Formula & Space group & Case & Theory & Remark & Result & measured \\
\hline
1L-WSSe (S side down) supported on Sb (0001) & - & - & r2SCAN+rVV10 & - & unrelaxed work of separation 0.253 J/m²; spacing 3.448 Å; work function of the contact 4.183 eV; change of vacuum level on adding the sheet -0.626 eV & - \\
alpha-quartz SiO2 & P3221 & zirconium–potassium complex (Zr(Si)–K(i)) & DFT-HSE06 & - & binding energy (positive if they attract) (Fermi level at the valence band's top) 0.21 eV; binding energy (positive if they attract) (Fermi level at mid-gap) 0.21 eV; binding energy (positive if they attract) (between neutral defects) 1.13 eV & - \\
Ca2Mg & P4/mmm & - & DFT-r2SCAN & - & field gradient Vzz (Mg) 0.06 ×10²¹ V/m²; field gradient's asymmetry (Mg) 0.00; quadrupole coupling size (Mg) 0.276 MHz; highest NQR line (Mg) 0.083 MHz & - \\
PtAuTe2 & R3m & - & r2SCAN+D4 & - & volume 23.6 Å³/atom & - \\
Ga3MoO6 & Cm & - & r2SCAN+U & - & magnetic moment 0.00 μB/atom & - \\
LaY3Rh4 & R-3m & - & DFT-r2SCAN & - & interband ε2 (3 eV) 11; interband ε2 (5 eV) 8.2 & - \\
EuBi2O4I & P4/mmm & (102) surface, ending in O over O and EuBi2I & DFT-r2SCAN & - & outer atoms move out from slab middle (O) -0.30 Å & - \\
Ti2FeGa & P4/mmm & - & DFT-r2SCAN & - & shear modulus 66.5 GPa; Young's modulus 171 GPa; Poisson ratio 0.28; density 6.28 g/cm³; hydrostatic bulk modulus 131 GPa; universal anisotropy index 0.32 & - \\
La2NI3 & Cmme & - & vdW-DF-cx & - & density 5.52 g/cm³; energy above competing phases 34 meV/atom & - \\
LiTl (110)/RuGe (110) interface & - & - & r2SCAN+rVV10 with HSE06 band edges & this method failed a lab check: a barrier's change between two metals on one substrate & electron barrier 0.37 eV; hole barrier 0.18 eV & - \\
Y3ScS6 & P21/m & T/K = 600 & DFT-r2SCAN & - & lattice thermal conductivity within one 100 nm grain (a) 1.3 W/(m K); lattice thermal conductivity within one 100 nm grain (b) 2.0 W/(m K); lattice thermal conductivity within one 100 nm grain (c) 1.3 W/(m K) & - \\
Cu3Sn (001)/Sr2Sn (001) interface & - & - & r2SCAN+rVV10 with HSE06 band edges & this method failed a lab check: a barrier's change between two metals on one substrate & electron barrier 0.557 eV; hole barrier -0.0290 eV & - \\
Ti2CuZn & P4/mmm & - & DFT-r2SCAN & - & colour CIELAB (L*) 77; colour CIELAB (a*) 2; colour CIELAB (b*) 2; colour CIELAB (C*) 3 & - \\
RaSrBr4 & R-3m & - & r2SCAN+rVV10 & - & field gradient Vzz (Ra) -1.27 ×10²¹ V/m²; field gradient's asymmetry (Ra) 0.00; field gradient Vzz (Sr) -0.69 ×10²¹ V/m²; field gradient's asymmetry (Sr) 0.00; quadrupole coupling size (Sr) 5.07 MHz; highest NQR line (Sr) 0.845 MHz & - \\
L12 TiRh3 & - & +1.5% uniaxial deformation along [111] & HSE03 & - & volume 13.9 Å³/atom & unstrained TiRh3 (Pm-3m): volume 13.96 Å³/atom (diffraction) \\
Hf2NbTe6 & - & neutral vacant tellurium site (next to 1 Hf and 2 Nb) in a sheet, vs. pure elements, 27 atoms/cell & optB88-vdW & doubtful: it includes the strain energy of another functional's geometry & formation energy 1.96 eV & - \\
Cs2CaCdBr6 & P-3m1 & - & r2SCAN+rVV10 & - & volume 34.7 Å³/atom & - \\
parafransoletite (Ca3Be2(HPO4)2(PO4)2·4H2O) & - & - & DFT-r2SCAN & - & energy above hull 0.0 meV/atom; cohesive energy 4.98 eV/atom; density 2.58 g/cm³ & density 2.54 g/cm³ (parafransoletite, specific gravity) \\
Cu3Co3Te2O16 & P1 & - & r2SCAN+U & - & electron density of states mass 3.8 m_e; effective density of conduction states at 300 K 1.9e+20 per cm³; distance to the next conduction band of its spin 0.02 eV; hole mass 2.5 m_e; hole density of states mass 3.4 m_e; effective density of valence states at 300 K 1.6e+20 per cm³ & - \\
Ba2OSe & Pmn21 & cobalt on the barium site, 2a site at (0, 0.07, 0) & r2SCAN+rVV10 with HSE06 band edges & further charges may be stable & transition level below conduction band (+2/+1) 2.83 eV; transition level above valence band (+1/0) 0.41 eV; transition level below conduction band (+1/0) 2.49 eV; transition level above valence band (0/-1) 1.76 eV; transition level below conduction band (0/-1) 1.14 eV & - \\
ScPdAs & P-62m & - & DFT-r2SCAN & - & mean Bader basin volume (Sc) 11.0 Å³; mean Bader basin volume (Pd) 19.3 Å³; mean Bader basin volume (As) 21.1 Å³ & - \\
K2TlRh3F12 & R-3m & - & r2SCAN shifted to the HSE06 gap & - & refractive index at 589 nm (across c) 1.83; refractive index at 589 nm (along c) 1.72 & - \\
SrCa3Pd & Amm2 & - & DFT-r2SCAN & - & formation energy -0.30 eV/atom & - \\
Fe3Pt4Ag & P4/mmm & - & DFT-r2SCAN & - & theoretical band gap 0.00 eV & - \\